First-principles data

When h-zirconium ruthenium phosphide (-1% biaxial strain in the (11-20) plane) is calculated with PET-OMAD-S (machine-learned potential), the V/N is 15 A^3/atom. When Ba4Ag in Fdd2 is calculated with r2SCAN, the V/N is 59 A^3/atom. When the Ca-Mg compound Ca6Mg23 in Fm-3m is calculated with r2SCAN, the V/N is 27 A^3/atom. We ran HSE06 on the Lu-Ni-Sn compound LuNi4Sn in F-43m and found that its V/N is 14 A^3/atom. Experimentally, LuNi4Sn (F-43m) has a volume of 14.18 Å³/atom (diffraction). We ran PET-OMAD-S (machine-learned potential) on HgCd2Se2Te in Imm2 and found that its V/N is 30 A^3/atom. When Co6V2NbTi3CaNaSb8 in Pm is calculated with r2SCAN, the V/N is 19 A^3/atom. When lanthanum ruthenium copper carbide (La2RuCuC) in P4/mmm is calculated with r2SCAN, the V/N is 22 A^3/atom. We ran r2SCAN on the Ni-Au-Cu-Sn compound Ni2AuCuSn4 in P-3m1 and found that its V/N is 19 A^3/atom. We ran PET-OMAD-S (machine-learned potential) on the Pt-Zn-Au compound PtZn2Au in P4/mmm and found that its V/N is 15 A^3/atom. We ran r2SCAN+U on Li3MnVP3O12 in P-1 and found that its V/N is 11 A^3/atom. When Sc4Ti2C3S3 in C2/c is calculated with r2SCAN, the V/N is 14 A^3/atom. We ran PBEsol on TiNi2SiGe in P4/mmm (2 + 2 superlattice) and found that its V/N is 13 A^3/atom. We ran SG4 on the Ba-Pt-Zn compound BaPt2Zn2 in I4/mmm (at 3 GPa) and found that its V/N is 20 A^3/atom. We ran HSE06 on Sr6S5Se in C2/m and found that its V/N is 28 A^3/atom. We ran r2SCAN on Ge2AsP in Amm2 (3 + 3 superlattice) and found that its V/N is 19 A^3/atom. We ran r2SCAN on scandium iridium oxide (Sc6Ir2O) in P2_1/c and found that its V/N is 19 A^3/atom.